Nb2RhAl3 (space group P6_3/mmc, hexagonal) | r2SCAN meta-GGA | ħω_p (intraband, unscreened) 3.30 eV | minimum unscreened ħω_p over polarizations 2.93 eV | energy of the lowest plasmon mode 19.95 eV | fraction of incident sunlight absorbed by an opaque specimen 42 % | daylight transmittance of a 10 nm film 23 % | width of the hyperbolic frequency range 0.00 eV
CdTe (space group P6_422, hexagonal), Y-for-Cd substitution (YCd), growth conditions giving the lowest defect formation energy | r2SCAN+rVV10 with HSE06 band edges | defect formation enthalpy with the Fermi energy at midgap 0.49 eV
Al3AsTe3 (space group Cm, monoclinic) | HSE06 + spin-orbit coupling | undoped Seebeck coefficient α at 600 K (scattering rate ∝ DOS) -643 uV/K | undoped Seebeck coefficient α at 900 K (scattering rate ∝ DOS) -403 uV/K
K2MnV2O7 (space group P-42_1m, tetragonal) | r2SCAN+U, with HSE06's ε∞ | static dielectric constant κ 6.7
Li4MnTe4 (space group I-42m, tetragonal) | DFT-LDA (remark: doubtful: it includes the strain energy of another functional's geometry) | formation energy from the elements -0.48 eV per atom
C2/m NbTe2(20-1)/Fm-3m Cu(110) interface, coincidence cell 3 | r2SCAN+rVV10 | interface separation energy 1.37 J m-2 | shortest distance across the interface 2.46 Å | contact potential difference V_CPD 0.469 eV
Zr4NbNi5Sn5 (space group R3m, rhombohedral) | r2SCAN meta-GGA | Sn 5s orbital occupancy per atom 1.3 | EF-referenced center of mass of the occupied Sn 5s partial DOS -8.57 eV | Sn 5p orbital occupancy per atom 3.1 | EF-referenced center of mass of the occupied Sn 5p partial DOS -3.39 eV
LaMg2Ru (space group Cmcm, orthorhombic) | r2SCAN meta-GGA | worst-axis resistivity scaling figure of merit ρ0 × λ 23.5 ×10⁻¹⁶ Ω m²
MoO3/SiH vdW heterojunction | r2SCAN+rVV10 (remark: unreliable, as it has next to no gap) | interlayer binding energy 10.0 meV Å⁻² | interlayer distance 2.35 Å | interface dipole energy 1.63 eV
CaBi2NbO8 (space group Cmmm, orthorhombic) | r2SCAN meta-GGA | g(EF) 0.15 per eV per atom
monoclinic ZrO2, Sc–Si defect pair (ScZr–SiZr) | r2SCAN meta-GGA (remark: some electrons of Sc_Zr–Si_Zr(-2) may be the host's own; some electrons of Sc_Zr–Si_Zr(-3) may be the host's own) | (3-/2-) triple acceptor level above the valence band 4.44 eV
LaYRu4P4 (space group P4/mmm, tetragonal) | r2SCAN meta-GGA | compression modulus 141 GPa
La2Pd4SnP3 (space group P-4m2, tetragonal) | r2SCAN meta-GGA | DOS at EF with SOC 0.40 per eV per atom
Mg4P6N12S (space group I-43m), F on S's site | r2SCAN with HSE06 band edges | (0/+) donor level above the valence band 3.66 eV | (0/+) donor level below the conduction band 2.69 eV | (-/0) acceptor level above the valence band 4.29 eV | (-/0) acceptor level below the conduction band 2.07 eV | (2-/-) double acceptor level above the valence band 6.17 eV | (2-/-) double acceptor level below the conduction band 0.19 eV
Sr2Pt4Ge3As (space group P-4m2, tetragonal) | r2SCAN meta-GGA | interband imaginary permittivity ε″ at 0.5 eV 60 | interband imaginary permittivity ε″ at 0.75 eV 43 | interband imaginary permittivity ε″ at 1 eV 32 | interband imaginary permittivity ε″ at 1.25 eV 28 | interband imaginary permittivity ε″ at 1.5 eV 21 | interband imaginary permittivity ε″ at 2 eV 13
Sc8C3O (space group R-3m) | r2SCAN meta-GGA | width of the hyperbolic frequency range 0.02 eV | absorptive part ε2 of the interband dielectric function averaged from 800 to 2500 nm 16
Bi4SnTe7 (space group P-3m1), Te vacancy, site 2d at 1/3 2/3 0.65, in the growth that favours it most | r2SCAN+rVV10 with HSE06 band edges (remark: further charges may be stable) | energy of formation for net charge 0 with the electron chemical potential at the VBM 1.32 eV
Sr2(CN2)Cl2 (space group C2/m), at 600 K | r2SCAN meta-GGA | intragranular κ_lat along the b axis (grain size 100 nm) 1.7 W/m-K
tetradymite (Bi2Te2S) (space group R-3m, rhombohedral) | DFT-LDA | atomic volume 29.9 Å³/atom [experiment: volume = 32.29 Å³/atom (diffraction)]
beta-K3AlF6 | BEEF-vdW, with its ensemble's spread | formation energy from the elements -3.31 eV per atom [experiment: K3AlF6 (I41/a): formation enthalpy = -795 kcal/mol (298 K)]
AgPSe3 (space group C2/m, monoclinic), positive charge carriers (holes) | r2SCAN + spin-orbit coupling (remark: The undoped crystal's own electrons and holes change the coefficient by 10 μV/K or more up to 10¹⁹ per cm³ at 900 K, and the second set's often at heavier doping and lower temperature too. Those values hang on the gap, and on giving electrons and holes the same relaxation time. r2SCAN usually makes a gap too narrow. HSE06 gives these bands a gap of 1.53 eV) | S at carrier concentration 1e+18 cm⁻³ and T = 600 K 715 uV/K | S at carrier concentration 1e+19 cm⁻³ and T = 600 K 518 uV/K | S at carrier concentration 1e+20 cm⁻³ and T = 600 K 321 uV/K | S at carrier concentration 1e+21 cm⁻³ and T = 600 K 136 uV/K
C3H7ClN8 (space group P-1) | r2SCAN+rVV10 | electron effective mass at 11° from the a axis 2.3 m₀ | electron effective mass at 18° from the normal to the ac plane 12 m₀ | electron mass 16° off the ab-plane normal 20 m₀
C4H8N2O2Se (space group P-1, triclinic), -0.5% equibiaxial strain in (010) | HSE06+D3 | theoretical bandgap 3.41 eV
Cu2MnHfS4 (space group Pm, monoclinic) | r2SCAN+rVV10 | density ρ 5.72 g/cm³ | energy above the convex hull of competing phases 13 meV/atom | cohesion energy 4.87 eV per atom
LiSrAs (space group Pnma, orthorhombic), n-type conduction | r2SCAN + spin-orbit coupling | peak thermoelectric power factor per relaxation time at 300 K 11 ×10¹⁰ W/(m K² s) | peak thermoelectric power factor per relaxation time at 600 K 33 ×10¹⁰ W/(m K² s) | peak thermoelectric power factor per relaxation time at 900 K 57 ×10¹⁰ W/(m K² s)
CaFe2PN (space group Cmcm), at 300 K | r2SCAN meta-GGA (remark: metallic, and in good metals electrons carry most of the heat; the lattice part leaves out scattering by electrons, so may be too high) | κph 16 W/m-K | κ_lat without phonon-isotope scattering 16 W/m-K | lattice thermal conductivity of a polycrystal with 100 nm grains 9.4 W/m-K | lattice thermal diffusivity αL 6.1 mm²/s | volumetric heat capacity at constant volume 2.61 MJ/(m³ K) | Cv-weighted anharmonic phonon linewidth as % of frequency 0.76
MgRhGe (space group Pnma, orthorhombic) | r2SCAN meta-GGA | width of the hyperbolic frequency range 0.00 eV | absorptive part ε2 of the interband dielectric function averaged from 800 to 2500 nm 26
GaAlSeS (space group P3m1, trigonal) | r2SCAN+D3(BJ) | atomic volume 23.2 Å³/atom
Na3CuTi3S8 (space group R-3m, rhombohedral) | r2SCAN meta-GGA | Na-site Vzz -0.45 ×10²¹ V/m² | Na quadrupolar asymmetry parameter ηQ 0.58 | magnitude of the Na quadrupole coupling constant 1.13 MHz | max. NQR freq. (Na) 0.596 MHz | Cu-site Vzz 2.10 ×10²¹ V/m² | Cu quadrupolar asymmetry parameter ηQ 0.00
AgPtCl2F4 (space group C2/m, monoclinic) | HSE06 hybrid DFT | size of the largest magnetic moment inside any silver atomic sphere 0.48 Bohr magnetons | size of the largest magnetic moment inside any chlorine atomic sphere 0.14 Bohr magnetons
Cu4O(AsO4)2 (space group Pnma, orthorhombic) | r2SCAN+U | nearest-neighbour bond length d(As–O) 1.64 Å | nearest-neighbour bond length d(Cu–O) 1.86 Å
BaCaTaN3 (space group Cmcm, orthorhombic) | r2SCAN meta-GGA | mean atoms-in-molecules (AIM) basin volume for Ba 25.9 Å^3 | mean atoms-in-molecules (AIM) basin volume for Ca 11.9 Å^3 | mean atoms-in-molecules (AIM) basin volume for Ta 10.9 Å^3 | mean atoms-in-molecules (AIM) basin volume for N 17.0 Å^3